{"compound": "Cs3Y2PaS6", "space_group": "C2/m, no. 12", "method": "r2SCAN+rVV10", "V/N [Å³ per atom]": 28.7}
{"compound": "2H-gallium(II) sulfide", "system": "[0001] axis strained uniaxially by +2.25%", "expt.": "unstrained GaS (P63/mmc): volume 21.57 Å³/atom (diffraction)", "method": "rev-vdW-DF2", "V/N [Å³ per atom]": 22.1}
{"compound": "Mg2SnSiAs4", "space_group": "I-4", "method": "DFT-PBEsol", "V/N [Å³ per atom]": 25.4}
{"compound": "Bi3AsTe6", "space_group": "R3m, no. 160", "method": "r2SCAN+rVV10", "V/N [Å³ per atom]": 33.2}